Within r2SCAN meta-GGA, NaFeO(SO4) (C2/c) is found to have a formation enthalpy of -1.70 eV per atom.
ThCo2Ga2 (I4/mmm, tetragonal) was studied in r2SCAN meta-GGA, where its formation enthalpy equals -0.39 eV per atom.
CrMnB (Ima2) was studied in DFT (PBE), where its mean atomic volume equals 9.1 Å³/atom.
SrSiO3 (Pm-3m) was studied in r²SCAN, averaged at 300 K, where its ⟨m_h*⟩ equals 1.58 m_0.
Within DFT (PBE), Na2BaMg2Ge2 (R-3m) is found to have a mass per unit volume of 3.36 g/cm³, a cohesive energy of 2.32 eV per atom and a DOS at the Fermi level of 0.07 per eV per atom.
Within optB86b-vdW, Cs2GeI4 (I4/mmm, tetragonal) is found to have a mass per unit volume of 4.36 g/cm³ and a signed distance to the hull of all other phases (positive above) of 7 meV atom⁻¹.
Nb2In7C (R-3m, rhombohedral) was studied in r2SCAN meta-GGA, where its mean atomic volume equals 21.8 Å³/atom.
Within the Bethe-Salpeter equation (on r²SCAN's bands, from G0W0's gap), CsMgCl3 (P63/mmc, hexagonal) (gap: G0W0) is found to have a calculated excitation energy of the lowest bright exciton (using the G0W0 quasiparticle gap) of 8.01 eV.
D019 Ti3In was studied in LDA (VWN) (remark: doubtful), where its density of states within about 0.2 eV of the Fermi energy equals 0.919 states/eV per atom.
Experiment gives SiC (F-43m) a band gap of 2.3 eV (β (cubic, 3C)). Within HSE06 hybrid DFT, 3C-SiC (F-43m, cubic) is found to have a calculated electronic band gap of 2.26 eV.
Within r2SCAN meta-GGA, Cu2HgI4 (P-42m) is found to have a formation enthalpy of -0.41 eV per atom.
Within DFT (PBE), a TiW2(010) slab (Cmmm, orthorhombic) (13.5 Å slab) is found to have a density of states within about 0.2 eV of the Fermi energy of 1.063 states/eV per atom.
GaSbO4 (P21/c, monoclinic) was studied in r²SCAN+rVV10 with independent particles and HSE06's gap, at long wavelengths, where its static birefringence Δn (IPA) equals 0.091 and its zero-frequency IPA refractive index n(0) equals 1.94.
When W (Im-3m) is measured, the volume is 15.85 Å³/atom (298 K, diffraction). Within DFT-LDA, W (Im-3m) is found to have a mean atomic volume of 15.5 Å³/atom.
Within PET-OMAD-S (machine-learned potential), Sr2PI (R-3m, rhombohedral) is found to have a VRH shear modulus G of 18.10 GPa, a Young's modulus (Voigt–Reuss–Hill average) of 45.00 GPa, a C11 of 59.50 GPa, a C12 of 14.76 GPa, a C13 of 18.25 GPa and a C33 of 43.17 GPa.
In the lab, unstrained Zr2N2S (P-3m1) shows a = 3.605, c = 6.421 Å (powder, diffraction). Zr2N2S (P-3m1) (-1.5% biaxial strain in the (0001) plane) was studied in DFT (PBEsol), where its a equals 3.538 Å, its lattice constant c equals 6.443 Å, its mass per unit volume equals 5.766 g/cm³, its mean nearest-neighbour (NN) spacing equals 2.233 Å, its minimum distance from S to its nearest neighbors equals 2.784 Å and its longest S bond length in the first coordination shell equals 3.119 Å.
Within r²SCAN+rVV10, RaBaSb (I4/mmm, tetragonal) is found to have a mean atomic volume of 45.0 Å³/atom.
Li2Ag5F12 (P-1, triclinic) was studied in r2SCAN meta-GGA, where its max. atomic moment equals 0.54 μB, its magnetisation μ_0M equals 0.00 T and its E(lowest non-FM order) − E(FM) equals -22 meV per magnetic atom.
Within DFT (PBEsol), cubic KZnF3 (at 6 gigapascals) is found to have a softest optical mode frequency at q = 0 (negative if unstable) of 141.0 1/cm.
Within r2SCAN meta-GGA, BaC4O4 (I41/a, tetragonal) is found to have a calculated electronic band gap of 2.90 eV.
perovskite GdScO3 (uniaxial strain ∥ [100]: +3%, transverse dimensions constant) was studied in DFT (PBE), where its calculated electronic band gap equals 3.01 eV.
Within r2SCAN meta-GGA, SrCoH3 (Pm-3m, cubic) is found to have a max. atomic moment of 1.52 μB, a magnetisation μ_0M of 0.00 T and an E(lowest non-FM order) − E(FM) of -232 meV per magnetic atom.
LiScNiSn (F-43m) was studied in r²SCAN+rVV10, where its magnetic moment equals 0.00 μ_B/atom.
In the lab, MgO (Fm-3m) shows a formation enthalpy of -601.6 kJ/mol, or -3.118 eV/atom. MgO (Fm-3m) was studied in DFT (PBE), where its formation enthalpy equals -2.68 eV per atom.
Within vdW-DF, a sheet of ZrS2 (P63/mmc) (1 layer) is found to have an energy of cleavage of 0.32 J/m².
In experiments on InN (P63mc), the C44 is 55 GPa (film, grazing-incidence inelastic x-ray scattering). Within DFT (PBEsol), wurtzite InN (P63mc) (+1.5% biaxial strain in the (0001) plane) is found to have a C44 of 50.85 GPa, an E_strain of 4.959 meV atom⁻¹, a half-trace of the in-plane stress tensor (compression negative) of 3.628 GPa, an isotropic Poisson ratio (VRH) of 0.309, a longitudinal acoustic velocity (polycrystalline average) of 5.375 km s⁻¹ and a transverse elastic wave velocity in the polycrystal of 2.825 km s⁻¹.
In experiments on BP (F-43m), the smallest direct gap is 4.25 eV (film, photo- and electroreflectance). cubic BP (at 20 gigapascals) was studied in HSE06@PBE, where its calculated minimum direct energy gap equals 4.510 eV.
Experimentally, Si3N4 (P63/m) has a volume of 10.39 Å³/atom (200 K, diffraction). Within DFT (PBEsol), willemite-II Si3N4 (I-43d, cubic) is found to have a mean atomic volume of 9.6 Å³/atom.
Within DFT-LDA, InGaSbP3 (P3m1, trigonal) (at the lattice parameters of InGaAlP3) is found to have a density of states within about 0.2 eV of the Fermi energy of 0.521 states/eV per atom.
Experimentally, CdSiAs2 (I-42d) has a band gap of 1.55 eV (chalcopyrite, at Γ). Within r²SCANh, chalcopyrite CdSiAs2 (I-42d, tetragonal) is found to have a calculated electronic band gap of 1.61 eV.
Ti3SiC2 (P63/mmc, hexagonal) was studied in r2SCAN meta-GGA, where its magnetic moment equals 0.00 μ_B/atom.
Al3P2As (P3m1, trigonal) (uniaxial strain ∥ [0001]: +1%, transverse dimensions constant) was studied in DFT (PBEsol), where its mean nearest-neighbour (NN) spacing equals 2.394 Å, its minimum distance from P to its nearest neighbors equals 2.383 Å and its longest P bond length in the first coordination shell equals 2.393 Å.